Computed values

tetragonal SiS2 [I-42d] | r2SCAN+D4 | volume 21.8 Å³/atom; vs expt.: volume = 21.34 Å³/atom (diffraction)
RbAsH2 [Pc] | PBEsol | volume 19.9 Å³/atom